First-principles data

Compound; Symmetry; Case; expt.; Theory; Remark; Result
As1 In1 Li4 O6; C2, no. 5; substitutional chromium impurity at the lithium site, on the 2a site, fractional coordinates 0, 0.67, 0; -; r²SCAN with HSE06 band edges; -; "transition level above valence band (+4/+3) 0.73 eV; transition level below conduction band (+4/+3) 4.17 eV; transition level above valence band (+3/+2) 1.15 eV; transition level below conduction band (+3/+2) 3.75 eV; transition level above valence band (+2/+1) 3.31 eV; transition level below conduction band (+2/+1) 1.58 eV"
Ba2TaO3N; Cmcm; -; -; r²SCAN + SOC; -; "undoped conductivity over relaxation time (a, 900 K) 1.2e-06 ×10¹⁸ per Ω m s; undoped conductivity over relaxation time (b, 900 K) 0.0026 ×10¹⁸ per Ω m s; undoped conductivity over relaxation time (c, 900 K) 0.0049 ×10¹⁸ per Ω m s"
Al1 La1 O6 Pt1; P312, no. 149; -; -; HSE06 hybrid DFT; -; "sizes of the largest moments within atomic spheres (Pt) 0.59 μB; sizes of the largest moments within atomic spheres (O) 0.18 μB"
Ba2CuF6; C2/m; -; -; r2SCAN meta-GGA; -; "gap slope with pressure -10.0 meV/GPa; computed gap slope with log volume 0.78 eV; computed least direct gap slope with log volume 0.77 eV; log moment slope with log volume 0.00; hydrostatic bulk modulus 77.7 GPa"
junction between GaSb and In0.875Ga0.125As, (001) orientation, at the in-plane lattice constant of GaSb; -; -; -; HSE06 + SOC; -; "electron barrier from the first layer into the second -0.881 eV; hole barrier from the first layer into the second 0.510 eV; computed first layer's gap 0.589 eV; computed second layer's gap 0.218 eV"
Ga1 Rb1 S2; C2/c, no. 15; -; -; r²SCAN+rVV10; -; "electron mass (at 3° from the normal to the ab plane) 0.51 m_e; electron mass (across that direction) 0.28 m_e"
ordered CdTe0.5S0.5; P-4m2, no. 115; holes; -; HSE06 + SOC; -; "Seebeck coefficient at 600 K (doping 1e+18 per cm³) 526 μV/K; Seebeck coefficient at 600 K (doping 1e+19 per cm³) 335 μV/K; Seebeck coefficient at 600 K (doping 1e+20 per cm³) 187 μV/K; Seebeck coefficient at 600 K (doping 1e+21 per cm³) 109 μV/K"
film of pyrite-type PdAs2(100) on tetragonal InGaAs2(100) [zincblende (110)]; -; -; -; r²SCAN+rVV10; this method failed a lab check: work of separation; work of separation 1.14 J/m²
ordered Cs1.5Rb0.5Se; P-4m2, no. 115; -; -; optPBE-vdW; -; bulk modulus 13 GPa
Ag4Cd2Si2SeSTe6; P1; -; -; MACE-MPA-0 (machine-learned potential); -; volume 30.6 Å³ per atom
Au2 Ca1 Ga2 Zn2; R-3m, no. 166; -; -; r2SCAN meta-GGA; -; "plasma frequency 6.03 eV; rms Fermi velocity 9.36 ×10⁵ m/s; resistivity times mean free path 13.2 ×10⁻¹⁶ Ω m²; lowest plasma frequency 4.48 eV; highest plasma frequency 6.67 eV; resistivity times mean free path along best axis 11.2 ×10⁻¹⁶ Ω m²"
antifluorite magnesium plumbide; -; -; Debye temperature 275 K (from elastic constants, from measured elastic constants); r2SCAN meta-GGA; -; "bulk over shear modulus 1.28; longitudinal sound speed 4.01 km/s; transverse sound speed 2.48 km/s; mean sound speed 2.74 km/s; Debye temperature 273 K; minimum lattice thermal conductivity 0.56 W/(m K)"
KPbInBr6; P-31c; -; -; r²SCAN+rVV10; -; computed least direct gap with spin-orbit coupling 3.16 eV
pyrochlore-type lanthanum zirconate; -; substitutional hafnium impurity at the lanthanum site; -; r²SCAN with HSE06 band edges; further charges may be stable; "zero phonon line (hole capture at charge -3) 4.41 eV; relaxation energy (hole capture at charge -3) 0.86 eV; mean phonon energy (hole capture at charge -3) 39 meV; lower bound on the Huang Rhys factor (hole capture at charge -3) 21.9; emission peak if radiative (hole capture at charge -3) 3.55 eV"
indium selenide bromide; C2/m, no. 12; -; InSeBr (CdCl2 type, R-3m): density 5.11 g/cm³ (experimental density, not X-ray); r²SCAN+rVV10; -; "energy above hull 46 meV/atom; cohesive energy 3.08 eV/atom; density 4.91 g/cm³"
ordered Sn0.25Ge0.75O2; Immm, no. 71; native oxygen interstitial; -; r²SCAN with HSE06 band edges; -; "zero phonon line (electron capture at charge +1) 2.27 eV; relaxation energy (electron capture at charge +1) 1.03 eV; mean phonon energy (electron capture at charge +1) 70 meV; lower bound on the Huang Rhys factor (electron capture at charge +1) 14.6; classical barrier to nonradiative capture (electron capture at charge +1) 0.38 eV; emission peak if radiative (electron capture at charge +1) 1.24 eV"
RbYBr4; C2/c; -; -; PBE0; -; band gap by PBE0 5.89 eV
Pd1 Pt3; I4/mmm, no. 139; -; -; r2SCAN meta-GGA; -; "largest atomic moment 0.45 μB; magnetisation 0.28 T; size of the spin polarisation at Fermi level 25 %; lead of parallel spins over the best other order 4.4 meV per magnetic atom"
a-Nb0.78La0.08Ta0.08Si0.06O2.39; -; -; -; r²SCAN+rVV10; a learned potential made the glass; "density 4.560 g/cm³; Young's modulus 66.078 GPa; mean coordination of the cations 5.598; mean bond length 2.000 Å; formation energy -2.934 eV/atom"
Al5 Sb1 Sr5; P-6m2, no. 187; -; -; r2SCAN meta-GGA; -; bulk modulus 38 GPa
Ca2 La1 Nb1 O6; Pc, no. 7; oxygen vacancy, on the 2a site, fractional coordinates 0.39, 0.43, 0.19; -; r²SCAN with HSE06 band edges; further charges may be stable; "unpaired electrons (charge +2) 0.00; unpaired electrons (charge +1) 1; unpaired electrons (charge 0) 0.00"
FeScSe3; C2/m; -; -; r²SCAN+rVV10; -; formation energy -1.10 eV per atom
NaCu3Hf2O6; C2/m; -; -; HSE06 hybrid DFT; -; "computed least direct gap 3.73 eV; computed band gap with spin-orbit coupling 3.68 eV"
Al3GaO4; C2; -1% biaxial strain in the (001) plane; -; DFT-LDA; -; computed smallest direct gap 2.585 eV